First-principles data

According to r²SCAN, rhombohedral Ni₃AuSi₆ (R3̄m) has a % change in a per 1% change in cell volume of 0.34 and a percentage change in lattice constant c for a volume change of 1% of 0.32. According to r2SCAN and r2SCAN+rVV10, tetragonal Mg₂HgCdSe₄ (I4̄2m) (remark: signs depend on the cell's orientation) has an electronic contribution to the Pockels coefficient r41 of 2.67 pm/V and an electronic contribution to the Pockels coefficient r63 of 2.59 pm/V. In the lab, Ca3Al2O6 (Pm-3m) shows a volume of 13.43 Å³/atom (diffraction). According to r²SCAN, tetragonal tricalcium aluminate (I4/mmm) has an atomic volume of 11.5 Å³/atom. According to r²SCAN, a substitutional Mo impurity at the Ti site (Mo(Ti)) in non-crystalline O₆₆.₆₇Ti₃₃.₃₃ (⟨…⟩ over sites) (remark: the same calculation in HSE06 failed its lab check; a learned potential made the glass) has a double donor level (+2/+1) above Ev of 2.21 eV, a donor level (+1/0) above Ev of 2.60 eV and an acceptor level (0/-1) above Ev of 2.94 eV. At the LDA level, orthorhombic LiTlBr₂ (Cmcm) shows a frequency of the lowest Γ-point optical mode (negative values denote imaginary frequencies) of -33.49 1/cm. According to r²SCAN, cubic Sc₃ZrIr₄BiSb₃ (P4̄3m) has a magnetic moment of 0.00 μB per atom. At the r²SCAN level, orthorhombic CsCuTe (Cmcm) shows a magnetic moment of 0.00 μB per atom. Measurements on Ni3Fe (Pm-3m) find a volume of 11.14 Å³/atom (diffraction). At the GGA-PBEsol level, tetragonal Ni₃Fe (P4/mmm) shows an atomic volume of 10.6 Å³/atom. According to r²SCAN, hexagonal Sc₆Bi₂As (P6̄2m) has an absolute value of the nuclear quadrupole coupling constant of arsenic of 56.4 MHz and a highest nuclear quadrupole resonance frequency of arsenic of 28.2 MHz. According to r²SCAN, triclinic La₃Y₁₃O₂₄ (P1) has a density of states effective mass for electrons of 0.63 m0, a Nc at room temperature of 1.2e+19 per cm³, a spacing of the two lowest CBs of 0.53 eV, a hole effective mass mp* of 7.4 m0, a DOS effective mass m*_DOS (holes) of 7.9 m0 and an effective DOS Nv (T = 300 K) of 5.6e+20 per cm³. At the r2SCAN+rVV10 with HSE06 band edges level, a native Cd interstitial (Cdᵢ) in tetragonal ordered Cd₀.₅Zn₀.₅Te (P4̄m2) (in the growth environment that most promotes this defect) (remark: further charges may be stable) shows a formation energy for EF in the middle of the band gap of 1.75 eV. At the PBE0 level, titanite-type CaSi2O5 (C2/c) shows an isotropic shear modulus of 83.7 GPa, a Young's modulus of a randomly oriented polycrystal of 217 GPa, a ν (polycrystalline) of 0.299, an elastic modulus C11 of 270 GPa, an elastic modulus C12 of 92.6 GPa and an elastic modulus C13 of 94.9 GPa. At the PET-OMat-S (machine-learned potential) level, cubic Ti₃Ag (Pm3̄n) (-2% equibiaxial strain in (001)) shows a frequency of the lowest Γ-point optical mode (negative values denote imaginary frequencies) of 113.4 1/cm. At the r²SCAN level, Zr₂InC MAX phase (P6₃/mmc) shows a high-energy cut-off of the phonon spectrum of 72 meV. At the rVV10 level, monoclinic C₆H₉AlF₃NO (P2₁/c) (remark: without LO-TO splitting) shows a highest-frequency Γ mode without LO–TO splitting of 3553 1/cm. At the r2SCAN+U level, trigonal NaAgMoCl₆ (P3̄1c) shows an E_f of -1.19 eV/atom.